Calculated properties

With HISS, we obtain for the (110) surface of Rb3CrH6 [Fm-3m] (6.2 Å film) a maximum spin magnetic moment on a single atom of 2.433 μ_B.

Calculations on rhombohedral CsNdS2 [R-3m, No. 166] with r2SCAN+SOC yield a maximum spin magnetic moment on a single atom of 2.672 μ_B and a largest single-atom μ_orb (magnitude) of 0.580 μ_B.

Calculations on orthorhombic CsLiFeS2 [Cmme, No. 67] (UUD spin structure) with WC yield a maximum spin magnetic moment on a single atom of 2.905 μ_B and an energy difference E − E(ferromagnetic start) of 18.49 meV per Fe atom.

With B3LYP, we obtain for rhombohedral K2FeSe2O6 [R-3m, No. 166] a maximum spin magnetic moment on a single atom of 3.678 μ_B.

In the lab, NiWO4 (P2/c) shows an ordered moment of 2.25 μB (for Ni, by neutron diffraction, on a single crystal). Calculations on monoclinic NiWO4 [P2/c, No. 13] (biaxial ε_∥ = -0.75%, (010) plane) with r2SCAN+rVV10 (remark: not the ground state) yield a maximum spin magnetic moment on a single atom of 1.666 μ_B, a strain energy per atom of 1.115 meV per atom and an avg. in-plane stress (+ = tension) of -2.300 GPa.